rhombohedral Al2BiAsO6 in R3 / r²SCAN / volume 13.6 Å³ per atom
Na<sub>2</sub>ZrSe<sub>3</sub> in C2/m, No. 12 / HSE / volume 24.0 Å³ per atom [expt.: volume 23.81 Å³/atom (diffraction)]